Computed values

In experiments on HfS2 (P-3m1), the band gap is 2.0 eV (1T layered). According to r2SCAN+rVV10, 1T-HfS2 [P-3m1] has a computed smallest direct gap of 2.19 eV and a computed band gap in the presence of spin-orbit coupling of 1.32 eV.

At the r²SCAN level, rhombohedral KHf4CN4 [R-3m] shows an E_form of -1.59 eV/atom.

According to r²SCAN, tetragonal MgAu2Al [P4/mmm] has a Re(ε) at 633 nm of -28 and an ε″(633 nm) of 24.

At the PBEsol level, tetragonal MnCu4S5 [I-4] shows a near-Fermi-level density of states (DOS, window half-width ≈ 0.2 eV) of 0.435 states/eV per atom, a degree of spin polarisation around EF of 41.68 % and a maximum local spin moment of 1.563 μB.

According to r²SCAN, tetragonal Cd3Ir2Ag [P4/mmm] has a near-Fermi-level density of states (DOS, window half-width ≈ 0.4 eV) of 0.436 states/eV per atom and a maximum zone-centre phonon frequency ω_max of the modelled cell of 189.7 cm^-1.

At the r2SCAN+U level, tetragonal Ca6VO8 [I4/mmm] (remark: has imaginary modes; without LO-TO splitting) shows a maximum zone-center phonon frequency (no LO-TO splitting) of 575 cm^-1.

At the SCAN level, trigonal Sc2MnIr3 [P-3m1] (remark: doubtful: it includes the strain energy of another functional's geometry) shows an E_form of -0.88 eV/atom.

At the r2SCAN+U level, monoclinic MnV(PO4)2 [P21/m] shows a 300 K effective density of valence-band states NV of 1.4e+20 cm⁻³, a spacing between the uppermost valence band and the next one of like spin of 0.00 eV and a splitting between the highest spin-up and highest spin-down valence states of 1.84 eV.

At the r2SCAN+rVV10 level, orthorhombic Ba3PN [Pmc21] shows a K0 of 31 GPa.

According to r²SCAN, Zr on Ti's site in amorphous SrTiO3 (mean over sites) (remark: the same calculation in HSE06 failed its lab check; a learned potential made the glass) has a (+/0) level relative to the valence band maximum of 0.18 eV and a (0/-) level relative to the valence band maximum of 3.43 eV.

According to r²SCAN, Y6WO12 [R-3] has a mean Y on-site force constant of 241 N/m, a mean W on-site force constant of 542 N/m and a mean O on-site force constant of 191 N/m.

At the r²SCAN level, an YSi/InGaP2(110) Schottky junction shows an interfacial energy γ of -0.33 J m⁻².

At the r²SCAN level, trigonal ordered Mg0.5Zn0.5MoN2 [P-3m1] shows a modulus of rigidity of 149 GPa and an E of 378 GPa.

At the r2SCAN+rVV10 level, rhombohedral RbLuS2 [R-3m] (evaluated at temperature T = 300 K) shows a percentage ratio of third-order to harmonic forces under classical thermal sampling of 19, a four-phonon percentage of the total scattering rate of heat-carrying phonons of 12 and a percentage contribution of tunneling to thermal conductivity of 1.

According to PBEsol, Fe5Pb [Cmmm] has a magnetic moment per atom of 1.96 μB/atom.

At the HSE06 level, hexagonal LaIrZn [P-6m2] (+0.8% uniaxial deformation along [1-100]) (remark: without LO-TO splitting) shows a maximum zone-center phonon frequency (no LO-TO splitting) of 216 cm^-1.

According to PET-OMAD-S (machine-learned potential), Be2Zn5S7 [R3m] has a G_VRH of 37.81 GPa, a Hill Young's modulus EH of 97.93 GPa, a C11 of 129.2 GPa, a C12 of 56.59 GPa, a C13 of 46.17 GPa and a C33 of 162.5 GPa.

At the r²SCAN level, tetragonal ordered Sn0.5Si0.25Ge0.25O2 [I-4m2] shows a me* of 0.25 m_e.

At the r²SCAN level, hexagonal Zr5Sb3O [P63/mcm] shows a distance between the nearest zirconium and oxygen atoms of 2.41 Å, a distance between the nearest zirconium and antimony atoms of 2.91 Å and a minimum Zr–Zr interatomic distance of 2.91 Å.

According to r2SCAN+rVV10, orthorhombic YbIn2Se4 [Cccm] (evaluated at temperature T = 300 K) has a phonon thermal conductivity along the a axis of 1.2 W/mK, a κL along b of 0.72 W/mK and a κL,c of 0.72 W/mK.

According to GLLB-SC, monoclinic ordered Mg0.2Cd0.8S0.6Te0.1Se0.3 [Pm] has a direction-averaged hole mass mh (harmonic mean) of 0.574 m_e.

According to r2SCAN+U, orthorhombic CaFeAmO4 [Cmc21] has a m(Am) of 5.34 μB.

At the r2SCAN with HSE06 band edges level, H in an interstitial position in orthorhombic YCuS2 [Pnma] (in the growth environment that most promotes this defect) shows a defect formation energy ΔHD,q (q = +1, EF = EV) of 0.31 eV, a defect formation energy ΔHD,q (q = 0, EF = EV) of 2.38 eV, a defect formation energy ΔHD,q (q = -1, EF = EV) of 3.59 eV, a defect formation energy ΔHD,q (q = -2, EF = EV) of 6.68 eV and a defect formation energy ΔHD,q (q = -3, EF = EV) of 9.84 eV.

According to r²SCAN, orthorhombic NiIr2 [Immm] has a crystal density of 18.82 g cm⁻³, a decomposition energy (negative if stable) of 7 meV/atom, an E_coh per atom of 6.28 eV/atom and a density of states at the Fermi energy of 1.02 per eV per atom.

As measured, BiAlO3 (R3c) has a density of 8.201 g/cm³ (perovskite, from unit-cell volume). At the r²SCAN level, rhombohedral BiAlO3 [R3c] shows a 300 K volume of 11.26 Å3/atom, a theoretical density at a temperature of 300 K of 8.38 g cm⁻³ and a bulk modulus without zero-point or thermal effects of 130 GPa.

At the r²SCAN level, monoclinic La4Au2In5 [P2/m] shows a free-carrier plasma energy without interband screening of 3.40 eV, a lowest of the three principal unscreened plasma energies of 2.56 eV, a lowest plasmon energy of 11.33 eV, a LSPR quality factor −ε′/ε″ (λ = 633 nm) of 0.39, a solar energy absorption of an opaque layer of 39 % and a T_lum (film thickness 10 nm) of 30 %.

According to r2SCAN+rVV10, GeO [Pmn21] has a size of the O NMR quadrupolar coupling CQ of 6.33 MHz and a highest ν_NQR(O) of 1.88 MHz.

At the r2SCAN with HSE06 band edges level, an Ag/AlSb(001) Schottky junction (remark: this method failed a lab check: a barrier's change between two contacts on one III–V crystal; this method failed a lab check: a barrier's change between two nitrides or other such compounds on Si or Ge) shows a Schottky barrier height for electrons of 1.00 eV and a Schottky barrier height for holes of 0.58 eV.

According to r²SCAN, orthorhombic Ba3Pd2Ga3 [Cmcm] has a free-carrier plasma energy without interband screening of 2.86 eV, a lowest of the three principal unscreened plasma energies of 2.03 eV, a lowest plasmon energy of 9.78 eV, a LSPR quality factor −ε′/ε″ (λ = 633 nm) of 0.43, a solar energy absorption of an opaque layer of 42 % and a T_lum (film thickness 10 nm) of 38 %.

According to r2SCAN with spin–orbit coupling, rhombohedral ZnInAsTe [R3m] (remark: The undoped crystal's own electrons and holes change the coefficient by 10 μV/K or more up to 10¹⁸ per cm³ at 600 K and up to 10¹⁹ at 900 K, and the second set's often at heavier doping and lower temperature too. Those values hang on the gap, and on giving electrons and holes the same relaxation time. r2SCAN usually makes a gap too narrow. HSE06 gives these bands a gap of 0.81 eV) has a σaa/τ at zero doping and T = 300 K of 7.4e-05 ×10¹⁸ per Ω m s, a σaa/τ at zero doping and T = 600 K of 0.026 ×10¹⁸ per Ω m s, a σaa/τ at zero doping and T = 900 K of 0.23 ×10¹⁸ per Ω m s, an intrinsic c-axis conductivity per unit relaxation time (σc/τ) at room temperature of 6.2e-05 ×10¹⁸ per Ω m s, an intrinsic c-axis conductivity per unit relaxation time (σc/τ) at T = 600 K of 0.021 ×10¹⁸ per Ω m s and an intrinsic c-axis conductivity per unit relaxation time (σc/τ) at T = 900 K of 0.18 ×10¹⁸ per Ω m s.

According to r²SCAN, K4CaNp3O12 [Im-3m] has a K0 of 106 GPa.

According to r²SCAN, orthorhombic Y3Au4Al2 [Amm2] has a modulus of rigidity of 26.8 GPa, an E of 74.0 GPa, a Poisson coefficient of 0.38, a crystal density of 9.75 g cm⁻³, a modulus of hydrostatic compression of 103 GPa and a universal anisotropic index of 6.9.